r2SCAN gives Ba2ThMn2As4 [#166] a maximum local magnetic moment of 4.11 Bohr magnetons, a saturation magnetization of 0.00 T and an energy gain of the FM state over the most stable alternative spin configuration of -250 meV per magnetic atom.

r2SCAN+U predicts that Ni4MnO5 [#166] has a maximum local magnetic moment of 4.18 Bohr magnetons, a saturation magnetization of 0.00 T and an energy gain of the FM state over the most stable alternative spin configuration of -105 meV per magnetic atom.

r2SCAN+U predicts that CoFe4AlO8 [#160] has a maximum local magnetic moment of 3.99 Bohr magnetons, a saturation magnetization of 0.63 T and an energy gain of the FM state over the most stable alternative spin configuration of -83 meV per magnetic atom.

r2SCAN+U+rVV10 predicts that Cs2LiMnCl6 [#123] has a maximum local magnetic moment of 3.78 Bohr magnetons, a saturation magnetization of 0.00 T and an energy gain of the FM state over the most stable alternative spin configuration of -45 meV per magnetic atom.

r2SCAN gives RbFe(CO3)2 [#166] a maximum local magnetic moment of 3.95 Bohr magnetons, a saturation magnetization of 0.00 T and an energy gain of the FM state over the most stable alternative spin configuration of -48 meV per magnetic atom.

r2SCAN+U predicts that K2NiPdF6 [#155] has a maximum local magnetic moment of 1.71 Bohr magnetons, a saturation magnetization of 0.00 T and an energy gain of the FM state over the most stable alternative spin configuration of -290 meV per magnetic atom.

r2SCAN+U gives Li2MnOF3 [C2/m] (remark: the magnetic order is undecided) a maximum local magnetic moment of 3.33 Bohr magnetons, a saturation magnetization of 0.65 T and an energy gain of the FM state over the most stable alternative spin configuration of 0.0 meV per magnetic atom.

r2SCAN+rVV10 predicts that V3F7 [#15] has a maximum local magnetic moment of 2.06 Bohr magnetons, a saturation magnetization of 0.00 T and an energy gain of the FM state over the most stable alternative spin configuration of -13 meV per magnetic atom.

PBE gives Eu2SiO4 [#11] a maximum local magnetic moment of 6.69 Bohr magnetons, a saturation magnetization of 1.53 T, a magnitude of the spin polarisation of the Fermi-level density of states of 93 % and an energy gain of the FM state over the most stable alternative spin configuration of 5.9 meV per magnetic atom. In the lab, Eu2SiO4 (P21/c) shows an ordered moment of 6.36 μB (for Eu, saturation magnetization per Eu ion). In the lab, Eu2SiO4 (orthorhombic, Pnma) shows a saturation moment per atom of 1.86 μB (single crystal, 0 K).

r2SCAN+U gives CaFeSi2O6 hedenbergite a maximum local magnetic moment of 3.48 Bohr magnetons, a saturation magnetization of 0.00 T and an energy gain of the FM state over the most stable alternative spin configuration of -2 meV per magnetic atom.

r2SCAN+U+rVV10 predicts that Co2VO4 [I41/amd] has a maximum local magnetic moment of 2.59 Bohr magnetons, a saturation magnetization of 0.80 T and an energy gain of the FM state over the most stable alternative spin configuration of 8 meV per magnetic atom. When Co2VO4 (spinel, Fd-3m) is measured, the saturation moment per atom is 0.03 μB (4.2 K).

r2SCAN predicts that PtAu [P4/mmm] has a maximum local magnetic moment of 0.40 Bohr magnetons, a saturation magnetization of 0.00 T, a magnitude of the spin polarisation of the Fermi-level density of states of 0.0 % and an energy gain of the FM state over the most stable alternative spin configuration of -0.3 meV per magnetic atom.

PBE predicts that TlCrS2 [R-3m] has a maximum local magnetic moment of 2.75 Bohr magnetons, a saturation magnetization of 0.42 T, a magnitude of the spin polarisation of the Fermi-level density of states of 93 % and an energy gain of the FM state over the most stable alternative spin configuration of 4 meV per magnetic atom. Experimentally, TlCrS2 (phase not stated) has a saturation moment per atom of 0.497 μB (powder, 3 K).

PBE predicts that NaCl-type CeN has a maximum local magnetic moment of 0.26 Bohr magnetons, a saturation magnetization of 0.11 T, a magnitude of the spin polarisation of the Fermi-level density of states of 12 % and an energy gain of the FM state over the most stable alternative spin configuration of 2 meV per magnetic atom.

r2SCAN+U predicts that PbMnTeO6 [#149] has a maximum local magnetic moment of 2.63 Bohr magnetons, a saturation magnetization of 0.00 T and an energy gain of the FM state over the most stable alternative spin configuration of -4 meV per magnetic atom.

r2SCAN+U predicts that Li2FeO3 [#9] has a maximum local magnetic moment of 3.34 Bohr magnetons, a saturation magnetization of 0.00 T and an energy gain of the FM state over the most stable alternative spin configuration of -14 meV per magnetic atom.